crystal	symmetry	case	experiment	method	remark	result
Ca2AgZnN	No. 11	-	-	r2SCAN meta-GGA	-	shortest Zn–N distance 1.99 Å; shortest Ca–N distance 2.38 Å; shortest Ag–Zn distance 2.75 Å
NbNi4Ru	F-43m	-	-	r2SCAN meta-GGA	-	V_zz(Nb) 0.00 ×10²¹ V/m²; V_zz(Ni) 1.17 ×10²¹ V/m²; Ni quadrupolar asymmetry parameter η_Q 0.00; abs(C_Q) for Ni 4.59 MHz; highest NQR transition frequency for Ni 2.30 MHz; V_zz(Ru) 0.00 ×10²¹ V/m²
Rb2Sm2US6	No. 12	-	-	r2SCAN+rVV10	4f levels left out	E_hull 15 meV/atom; mass density 4.48 g cm⁻³; total mag. moment w/o 4f contribution 0.00 μB per formula unit
ordered Ga0.2In0.8N	No. 119	cell parameters taken from ScIn4N5	Ga0.2In0.8N (alloy, P63mc): band gap 0.98 eV (film, 10 K, photoluminescence)	HSE06 hybrid DFT	-	calculated band gap E_g 0.62 eV
LaPd4Bi	F-43m	-	-	r2SCAN meta-GGA	-	d ln M/d ln V 4.43; bulk modulus 118 GPa
LaRuBN	P4/nmm	(110) surface, ending in Ru over LaBN	-	r2SCAN meta-GGA	-	vacuum work function 3.38 eV
MnRhTe4	No. 10	-	-	r2SCAN+rVV10	-	Fermi-level DOS including spin-orbit effects 0.32 per eV per atom
SrCa2PdN	No. 123	-	-	r2SCAN meta-GGA	-	calculated band gap E_g 0.00 eV